Simulation summary

formula  space group  system  functional  atomic volume [Å³ per atom]  observed
GeTaN3  C2/m  -  r2SCAN  11.6  -
InI  Immm  -  r²SCAN+rVV10  40.4  InI (Cmcm): volume 37.20 Å³/atom (diffraction)
LiCrVF6  P42nm  -  r²SCAN+U  11.1  -
L21 MgNi2Sb  -  -  WC  14.4  volume 13.84 Å³/atom (diffraction)
ε-TaN  P-62m  at 3 GPa  LDA  10.9  TaN (P-62m) at ambient pressure: volume 11.34 Å³/atom (diffraction)
Rh2TeBr5  C2/m  -  r²SCAN+D4  25.8  -
Y2Co15Zn2  R-3m  -  r2SCAN  12.9  -
SbB3O6  C2  -  r²SCAN+rVV10  10.7  -